First-principles data

crystal  symmetry  system  theory  remark  result  measured
AlAsO4  I41md  -  DFT-r2SCAN  -  bulk modulus 233 GPa  AlAsO4 (low-quartz type, P3121): bulk modulus = 36 GPa (single crystal, single-crystal X-ray diffraction in diamond-anvil cell)
trigonal Hg₂MgTe₃  P3m1, #156  -  DFT (LDA)  -  lowest optical phonon frequency at Γ (imaginary shown as negative) 20.52 cm⁻¹  -
orthorhombic SnCs₂P₂  Ibam, #72  -  DFT-PBE  -  calculated direct gap Eg^dir 1.49 eV  -
monoclinic Cd₄Te₃S  Cm, #8  -  HSE06@PBE  -  calculated band gap 1.1 eV  -
tetragonal Ni₂YP₂  I4/mmm, #139  -  AM05  -  average volume per atom 14 Å³/atom  -
cubic Cr₂TlO₄  Fd3̄m, #227  -  r2SCAN+U  the magnetic order is undecided  site magnetic moment (max.) 2.54 μ_B; μ0M 0.00 T; Fermi-level spin polarization magnitude 0.0 %; magnetic energy difference ΔE = E_other − EFM (lowest-energy other order) -3 meV per magnetic atom  -
tetragonal AlCoRhTa  P4mm, #99  -  DFT-PBE  -  average volume per atom 14 Å³/atom  -
orthorhombic MoO₃·H₂O  Cmc2₁, #36  no spin  r2SCAN+rVV10  -  ρ_calc 3.50 g cm⁻³; cohesive energy per atom 4.78 eV per atom  H2MoO4 (phase not stated): density = 3.112 g/cm³